Laboratory data

composition, source, conventional cell volume [Å³]
"GdAuMg (P-62m, Z = 3)", measured, 204